The first ionisation energy of osmium (Os) is 8.44 eV. Tantalum (Ta) has a first ionisation energy of 7.55 eV.